BaMg4Ge3 [P4/mmm] by r2SCAN+SOC (remark: The undoped crystal's own electrons and holes change the coefficient by 10 μV/K or more up to 10²⁰ per cm³ at 300 K, up to 10²¹ at 600 K and up to 10²¹ at 900 K, and the second set's often at heavier doping and lower temperature too. Those values hang on the overlap, and on giving electrons and holes the same relaxation time. r2SCAN can close a real gap. HSE06 gives these bands no gap) => undoped Seebeck coefficient (300 K) 32 μV/K, undoped Seebeck coefficient (600 K) 38 μV/K, undoped Seebeck coefficient (900 K) 32 μV/K
Ti6IrPt5 [C2/m] by r2SCAN => states at Fermi level with spin-orbit coupling 0.60 per eV per atom, cohesive energy with spin-orbit coupling 5.97 eV/atom
Ba5Sn2O9 [C2/m], pH: 7 by a Pourbaix diagram (r2SCAN, with tabulated energies of ions and oxides) => driving force to decompose in water at pH 7 and 1.23 V 0.57 eV per atom, share of its atoms other than O and H that dissolve or leave as gas at pH 7 and 1.23 V 71 %, volume of the solids with oxygen that it turns into at pH 7 and 1.23 V, over its own 0.3
CrTa2O5N [Pc] by r2SCAN+U shifted to the HSE06 gap => refractive index at long wavelengths 2.36, electronic permittivity 5.59, refractive index at 589 nm 2.46, birefringence at long wavelengths 0.137, birefringence at 589 nm 0.152, Abbe number 19
SrY3Se4 [Cmmm] by r2SCAN+rVV10 => mean Bader charge (Sr) 1.38 e, mean Bader charge (Y) 1.71 e, mean Bader charge (Se) -1.63 e
Sr2YGaTe5 [Cmc21] by r2SCAN+rVV10 => electron mass (along a) 0.14 m_e, electron mass (along c) 0.25 m_e, electron mass (along b) 2.2 m_e
PdCu4 [I4/m] by LDA => volume 12 Å³ per atom; vs observed: PdCu4 (P42/m): volume 12.44 Å³/atom (diffraction)
Fe3Co7 [P4/mmm] by r2SCAN+rVV10, for the best-conducting or the mean polarisation (remark: above a zero of ε1 at 2.10 eV that is too damped to count) => energy of the lowest plasmon for the best-conducting or the mean polarisation 15.70 eV
CaZrP2 [R-3m] by r2SCAN => bulk modulus 86 GPa
discandium trisulfide (Sc2S3) [C2/c], mobile electrons by r2SCAN+SOC => highest power factor over relaxation time (with a coefficient of at least 100 microvolt per K, 300 K) 13 ×10¹⁰ W/(m K² s)
3R-tungsten(IV) sulfide by r2SCAN+rVV10 => shear modulus 42.1 GPa, Young's modulus 102 GPa, Poisson ratio 0.22, density 7.58 g/cm³, hydrostatic bulk modulus 39.2 GPa, universal anisotropy index 6.7; vs observed: density 7.73 g/cm³ (3R); WS2 (P63/mmc): Young's modulus 302.4 GPa (monolayer), bulk modulus 61 GPa
Zn2Ga8Al [C2/m] by r2SCAN => resistivity times mean free path along worst axis 17.4 ×10⁻¹⁶ Ω m²
Sc3NbN4 [Cmmm] by r2SCAN => colour CIELAB (L*) 55, colour CIELAB (a*) 36, colour CIELAB (b*) 11, colour CIELAB (C*) 37
Y8C3NSe3 [R-3m] by r2SCAN => shear modulus 68.1 GPa, Young's modulus 166 GPa, Poisson ratio 0.22, density 5.34 g/cm³, hydrostatic bulk modulus 98.7 GPa, universal anisotropy index 0.21
TlFeNpO6 [P-31c] by r2SCAN => hole mass (in the ab plane) 22 m_e, hole mass (along c) 22 m_e
chalcopyrite silver thioaluminate [I-42d] by a model fitted to full electron-phonon transport (PBEsol, on bands fitted to HSE06's) => best power factor with electrons, as a mean over directions, by a model fitted to full matrix elements 4.8 μW/(cm K²)
chalcopyrite-type zinc germanium diphosphide, pH: 7 by a Pourbaix diagram (r2SCAN, with tabulated energies of ions and oxides) => driving force to decompose in water at pH 7 and 1.23 V 6.34 eV per atom, share of its atoms other than O and H that dissolve or leave as gas at pH 7 and 1.23 V 100 %, volume of the solids with oxygen that it turns into at pH 7 and 1.23 V, over its own 0.0
CIN [R3m] by HSE06+D3 => theoretical band gap 5.8 eV
MgGa2GeN4 [I-42m], gap: HSE06, wavelength: 532, thickness: 500 by r2SCAN => theoretical Kane energy of the transition across the least direct gap 3.86 eV
KHfF5 [Immm] by r2SCAN => volume 20 Å³ per atom
Mg8PtIn2 [Immm] by r2SCAN => states at the Fermi level per eV per atom of its element (Pt 5d) 0.087, states at the Fermi level per eV per atom of its element (In 5s) 0.063, states at the Fermi level per eV per atom of its element (In 5p) 0.62
La3Mg4Rh4 [Immm] by r2SCAN => states at the Fermi level per eV per atom of its element (La 5d) 0.57, states at the Fermi level per eV per atom of its element (La 4f) 0.063, states at the Fermi level per eV per atom of its element (Rh 4d) 0.24
In2WO6 [I-42m] by LDA (remark: doubtful) => electron effective mass 0.44 electron masses
MgRuGa [Pmmm] by r2SCAN => nearest neighbours (Ru–Ga) 2.50 Å, nearest neighbours (Mg–Ru) 2.73 Å
GeSi7 [P-43m] by r2SCAN => depth of absorption at 30.4 nm by TDDFT 169.4 nm, depth of absorption at 58.4 nm by TDDFT 92.9 nm, reflectance at 30.4 nm by TDDFT 0.15 %, reflectance at 58.4 nm by TDDFT 5.2 %
C5H4O4 [Cmcm] by r2SCAN+rVV10 => electron density of states mass 4.2 m_e, effective density of conduction states at 300 K 2.2e+20 per cm³, distance to the next conduction band 0.08 eV, hole mass 3.2 m_e, hole density of states mass 4.3 m_e, effective density of valence states at 300 K 2.3e+20 per cm³
BiInP2S6 [R3] by r2SCAN => volume 27 Å³ per atom
AgSn2GeAs4 [I-42m] by r2SCAN+rVV10 => field gradient Vzz (Ag) 4.32 ×10²¹ V/m², field gradient's asymmetry (Ag) 0.00, field gradient Vzz (Sn) -0.84 ×10²¹ V/m², field gradient's asymmetry (Sn) 0.00, field gradient Vzz (Ge) 1.00 ×10²¹ V/m², field gradient's asymmetry (Ge) 0.00
Zr4ZnC2Sb [P-6m2] by r2SCAN => permittivity at 633 nm (ε1) -6.6, permittivity at 633 nm (ε2) 14
orthorhombic perovskite calcium zirconium trioxide, Zr monovacancy, in the growth that favours it most by r2SCAN with HSE06 band edges => formation energy with Fermi level at valence band top (charge -3) 12.16 eV, formation energy with Fermi level at valence band top (charge -4) 13.96 eV
C10H9FN2O4 [P-1] by r2SCAN+rVV10 => hole mass (at 17° from a) 3.5 m_e, hole mass (at 17° from [01−1]) 8.6 m_e, hole mass (at 16° from [1−1−1]) 11 m_e
palladium disulfide (PdS2) [Pnnm] by r2SCAN => colour CIELAB (L*) 63, colour CIELAB (a*) 9, colour CIELAB (b*) -3, colour CIELAB (C*) 10